First-principles data

crystal, symmetry, system, lab value, functional, remark, result
magnesium tantalate (MgTa₂O₆), No. 12, -, "MgTa2O6 (P42/mnm): refractive index 2.07 (in the basal plane, direct focusing in a polarizing microscope)", G0W0+BSE, -, E_b^exc of the direct-exciton ground state 1.468 eV; energy of the lowest optically active exciton 5.268 eV; RI at 589 nm (incl. excitons) 1.988
Ba₆Ag₅Au, No. 65, -, -, DFT (r2SCAN), -, "mean ε2 over 800–2500 nm (interband only, no Drude term) 3.8"
Zr₄Al₃, No. 191, -, resistivity 105.6 μΩ cm (293 K), DFT (r2SCAN), -, ρ_a(300 K) 30 μΩ-cm; resistivity ρ_c at T = 300 K 15 μΩ-cm
PtAuSb, No. 12, -, -, DFT (r2SCAN), -, electric field gradient (EFG) V_zz at antimony nuclei -4.69 ×10²¹ V/m²; asymmetry parameter of the electric field gradient at Sb 0.38; magnitude of the Sb quadrupole coupling constant 61.6 MHz; highest zero-field quadrupole resonance frequency of the Sb nuclei 18.0 MHz
MgBeSi2P4, I-4, "P vacancy, in the growth that favours it most", -, r2SCAN with HSE06 band edges, further charges may be stable, E_form at the VBM (q = +1) 1.16 eV; E_form at the VBM (q = 0) 2.10 eV; E_form at the VBM (q = -1) 3.55 eV
MnTi₃O₈, No. 186, -, -, r2SCAN+U, -, first-order pressure coefficient of the electronic gap 18.3 meV/GPa; calculated volume deformation potential of the band gap a_V -2.67 eV; calculated volume deformation potential of the minimum direct band gap -4.06 eV; d ln μ/d ln V of the magnetic moment μ 0.67; bulk modulus 145 GPa
CuRuTaO₆, No. 7, -, -, r2SCAN+U, -, ⟨V_Bader⟩(Cu) 8.8 Å^3; ⟨V_Bader⟩(Ru) 9.8 Å^3; ⟨V_Bader⟩(Ta) 9.1 Å^3; ⟨V_Bader⟩(O) 11.9 Å^3
LaMo6Se4S4, P1, -, -, DFT (r2SCAN), -, avg. Bader charge (La) 1.94 e; avg. Bader charge (Mo) 0.90 e; avg. Bader charge (Se) -0.86 e; avg. Bader charge (S) -0.98 e
Zn₀.₈₇₅Mg₀.₁₂₅Se₀.₉₃₇₅Te₀.₀₆₂₅/Zn₀.₈₇₅Mg₀.₁₂₅S₀.₆₈₇₅Te₀.₃₁₂₅ interface (substrate: GaAs(001)), -, -, -, HSE06 with spin–orbit coupling, -, conduction band offset of the second layer with respect to the first layer 0.059 eV; valence band offset of the first layer with respect to the second layer -0.213 eV; calculated band gap of the first layer 2.253 eV; calculated band gap of the second layer 2.099 eV
RbKLiRhH6, P3m1, -, -, DFT (r2SCAN), -, "lowest zone-centre optic mode frequency (negative when imaginary) 65.10 1/cm; relative permittivity ε_r (electronic contribution, averaged over directions) 2.948; direction-averaged n(0) 1.717"
Ca2LaSi6, P6/mmm, -, -, DFT (r2SCAN), -, nearest-neighbour Si–Si distance 2.34 Å; distance between the nearest calcium and silicon atoms 3.20 Å; distance between the nearest lanthanum and silicon atoms 3.21 Å
NH₄B₁₁O₁₆(OH)₂, No. 15, -, -, r2SCAN with spin–orbit coupling, -, r2SCAN gap with SOC 6.52 eV
TlCeIn₂I₆, No. 146, -, -, hybrid DFT (HSE06), -, calculated band gap E_g 3.00 eV
Ca₂PtCuAl₄, No. 38, -, -, DFT (r2SCAN), -, electric field gradient (EFG) V_zz at copper nuclei -1.32 ×10²¹ V/m²; magnitude of the Cu quadrupole coupling constant 7.05 MHz; highest zero-field quadrupole resonance frequency of the Cu nuclei 3.55 MHz
BiInBr₆, No. 5, -, -, r2SCAN+rVV10, -, hull distance 4 meV/atom; E_coh per atom 2.67 eV/atom; ρ_calc 5.03 g/cm3; energy of formation including the spin-orbit interaction -0.858 eV/atom
Ge₂TeSe, No. 6, nitrogen replacing selenium (N(Se)), -, hybrid DFT (HSE06), -, transition level ε(0/-1) measured from the VBM 0.00 eV; transition level ε(0/-1) measured down from the CBM 0.20 eV
Mg₅Zn₆, No. 156, -, -, DFT (r2SCAN), -, ρ_calc 4.52 g/cm3; signed distance to the hull of all other phases (positive above) 31 meV/atom; E_coh per atom 1.68 eV/atom; N(E_F) 0.30 per eV per atom
ScIrIn₅, No. 123, -, -, DFT (r2SCAN), -, bare intraband plasma frequency ħω_p 4.63 eV; lowest bare plasma energy over all polarisations 3.95 eV; lowest plasmon energy ħω_pl 12.57 eV; negative of the ratio of the real to the imaginary part of the permittivity at 633 nm 0.04; solar absorptance α_s (opaque) 41 %; light transmittance τ_v of a 10 nm layer 22 %
trigonal Pr₂O₂S(0001)/cubic CeO₂(111) junction, -, -, -, r2SCAN+rVV10, -, W_sep 2.00 J/m^2; minimum distance across the interface d_min 2.41 Å; dipole-induced potential shift at the interface -0.594 eV
FeGeS, No. 14, -, -, DFT (r2SCAN), -, sulfur 3p occupation number per atom 4.3; barycentre of the filled part of the S 3p band referenced to the valence band edge E_v -4.67 eV
RhCu₂Au, No. 123, -, -, DFT (r2SCAN), -, optical absorption per unit volume of a small spherical particle in water between 400 and 700 nm 16 μm²/μm³; optical absorption per unit volume of a small spherical particle in water between 700 and 1350 nm 3.7 μm²/μm³
Cs₄NpO₅, No. 79, -, -, r2SCAN+U, -, ⟨V_Bader⟩(Cs) 34.7 Å^3; ⟨V_Bader⟩(Np) 16.7 Å^3; ⟨V_Bader⟩(O) 17.1 Å^3
Pd2Be, I4/mmm, -, -, DFT (r2SCAN), -, optical absorption per unit volume of a small spherical particle in water between 400 and 700 nm 20 μm²/μm³; optical absorption per unit volume of a small spherical particle in water between 700 and 1350 nm 5.3 μm²/μm³
Li₄MnTaO₆, No. 5, -, -, r2SCAN+U, -, electron effective mass at 11° from the a axis 2.1 m0; electron mass 11° off the ab-plane normal 3.0 m0; effective electron mass in the b direction 3.4 m0